Calculated properties

Q: What does DFT-r2SCAN give for Bi4 La1 Rh6 [P-6m2]?
A: The modulus of elasticity in shear is 28.2 GPa, the tensile modulus is 79.3 GPa, the Poisson's ratio σ is 0.40, the volumetric mass density is 12 g/cm³, the bulk modulus of elasticity is 139 GPa and the universal anisotropy index A^U is 0.25.

Q: What does DFT (LDA) give for a neutral Cs vacancy in CsGeBrI2 [P1] (30-atom cell, from the pure elements) (remark: doubtful: it includes the strain energy of another functional's geometry)?
A: The E_f is 3.78 eV.

Q: What does r2SCAN+rVV10 give for S1 Se1 Si1 [P21/c] (temp. 300 K)?
A: The cubic anharmonic force as a percentage of the harmonic force at classical thermal displacements is 16, the percent of heat-carrying phonon scattering due to four-phonon processes is 14 and the 100 × κC/(κP + κC) is 2.

Task: estimate the rev-vdW-DF2 result for Hf2 Te6 Ti1 [P-3m1].
Answer: lowest optical-branch frequency at the BZ center (negative for an imaginary mode) 24.13 cm-1

Task: estimate the r2SCAN+rVV10 result for BaCuBi [P63/mmc].
Answer: magnetization M 0.00 Bohr magnetons per atom

Task: estimate the r2SCAN+SOC result for Hf4MoWSi4 [P4/m].
Answer: volume 16.5 A^3/atom

Task: estimate the DFT-r2SCAN result for TlRhO3 [Fd-3m].
Answer: volume 12.9 A^3/atom

Q: What does DFT-r2SCAN give for magnesium heptaboride (MgB7) [Imma]?
A: The rms deviation of boron atoms from their equilibrium positions along one axis at 0 K is 5.0 pm, the rms deviation of boron atoms from their equilibrium positions along one axis at 300 K is 5.7 pm, the rms deviation of magnesium atoms from their equilibrium positions along one axis at 0 K is 6.1 pm and the rms deviation of magnesium atoms from their equilibrium positions along one axis at 300 K is 11.1 pm.

Q: What does r2SCAN+rVV10 give for Ba2HfZrO6 [Fm-3m] (-1% biaxial strain in the (001) plane)?
A: The calculated VBM–CBM gap is 3.89 eV.

Task: estimate the r2SCAN+rVV10 result for C11H16Cl2N2OPdS [P-1].
Answer: abs(CQ) for S 26.7 MHz and highest-frequency S NQR line 14.6 MHz

Task: estimate the DFT-r2SCAN result for Ni3 Si2 Sr2 [Pmma].
Answer: ε2 at 0.5 eV excluding the intraband (Drude) term 46, ε2 at 0.75 eV excluding the intraband (Drude) term 36, ε2 at 1 eV excluding the intraband (Drude) term 25, ε2 at 1.25 eV excluding the intraband (Drude) term 27, ε2 at 1.5 eV excluding the intraband (Drude) term 23 and ε2 at 2 eV excluding the intraband (Drude) term 12

Task: estimate the r2SCAN+rVV10 result for Ag1 Bi1 Fr2 [Cmcm].
Answer: volume 44.4 A^3/atom

Task: estimate the DFT-r2SCAN result for V4GaSnC2 [P-6m2].
Answer: modulus of elasticity in shear 106 GPa and tensile modulus 261 GPa

Task: estimate the DFT-r2SCAN result for Ge2 La3 Ni4 Si2 [Immm].
Answer: elastic modulus c44 27.1 GPa, elastic modulus c55 50.3 GPa and elastic modulus c66 36.1 GPa

Q: What does r2SCAN with HSE06 band edges give for an O_S center in Ba2 Na2 O2 S4 U1 [P-1] (2i, frac. coords. 0.1 0.2 0.62, growth conditions minimizing the defect's E_form)?
A: The energy of defect formation with the Fermi level at the gap centre is 0.46 eV.

Task: estimate the r2SCAN+U result for Cu3 O4 Sn1 [I-42m].
Answer: net spin moment with SOC 1.00 μB per formula unit

Q: What does PBEsol+D3(BJ) give for bct indium (+2% axial strain in the [001] direction)?
A: The DOS within ~0.2 eV of EF is 0.408 states/eV per atom, the mean carrier speed at the Fermi energy is 16.09 10⁵ m/s, the polarization-averaged intraband plasma energy is 10.89 eV, the intraband plasma energy for polarisation parallel to the basal plane is 10.73 eV, the Drude ħω_p (c-axis component) is 11.22 eV and the directionally averaged resistivity–mean free path product is 7.055 10⁻¹⁶ Ω m².
Measurements on unstrained In (I4/mmm) find a plasma energy of 10.9 eV (unrestricted Drude plus two-Lorentz fit).

Task: estimate the r2SCAN+rVV10 result for Cu1 F8 Zn2 [P-1].
Answer: electron effective mass m* 44.00 m0

Task: estimate the r2SCAN+rVV10 result for IrSbSe4 [C2/m].
Answer: E_hull 0.0 meV/atom, E_coh 3.89 eV atom⁻¹, volumetric mass density 7.30 g/cm³ and formation energy with SOC -0.357 eV atom⁻¹

Q: What does DFT-r2SCAN give for calcium thiogallate (CaGa2S4) [Fddd] (temp. 600 K)?
A: The upper cut-off frequency enclosing 50% of the integrated spectral thermal conductivity κ(ω) for 100 nm grains is 46 cm-1 and the upper cut-off frequency enclosing 90% of the integrated spectral thermal conductivity κ(ω) for 100 nm grains is 101 cm-1.

Q: What does r2SCAN+U give for Cs2Pu3O8(SeO3)2 [P-1]?
A: The E_hull is 39 meV/atom and the volumetric mass density is 5.65 g/cm³.

Task: estimate the DFT-r2SCAN result for Nb4 O15 Sr5 [P-3c1].
Answer: average QTAIM charge of Sr 1.64 e, average QTAIM charge of Nb 2.82 e and average QTAIM charge of O -1.30 e

Q: What does DD-r2SCANH give for Mg2 S3 Te1 Zn2 [Amm2] (under 2 GPa pressure)?
A: The calculated minimum direct band gap is 2.694 eV.

Task: estimate the DFT-r2SCAN result for AuAg4In3 [P-6m2].
Answer: lattice parameter a 3.073 Å, unit cell dimension c 19.86 Å, volumetric mass density 9.948 g/cm³ and mean nearest-neighbor separation 2.927 Å